First-principles data

We ran HSE06 on CuO [P42/mmc] and found that its computed band gap is 2.71 eV.
We ran HSE06 on InGaHfS5 [P-3m1] and found that its computed band gap is 1.47 eV.
When RbZn2(BO3)Cl2 [R32] is calculated with HSE06, the computed band gap is 5.66 eV. Measurements on it find an optical gap of 6.26 eV (UV absorption).
When PaCuPO [P4/nmm] is calculated with r²SCAN, the computed band gap is 0.00 eV.
We ran GGA-PBE on KYS2 [R-3m] and found that its computed band gap is 2.36 eV. Experimentally, KYS2 (R-3m) has a band gap of 4.01 eV (doped, band edge in photoluminescence excitation).
We ran r2SCAN+rVV10 on VFeRuSi [F-43m] and found that its computed band gap is 0.00 eV.
When BaXeF8 [I-4] is calculated with G0W0 with spin-orbit coupling, the computed band gap is 6.46 eV.
When In2TeS [R-3m] (at 1 GPa) is calculated with PBEsol+D3(BJ), the computed band gap is 0.00 eV.
We ran r²SCAN on MgTiN2 [Fd-3m] and found that its computed band gap is 0.37 eV.
We ran r2SCAN+U on Fe7O10 [C2/m] and found that its computed band gap is 0.60 eV.
We ran HSE06 on Na2Sc2Si3O10 [P-1] and found that its computed band gap is 6.44 eV.
When KSmPdO3 [C2/m] is calculated with HSE06 (remark: 4f levels left out), the computed band gap is 2.46 eV.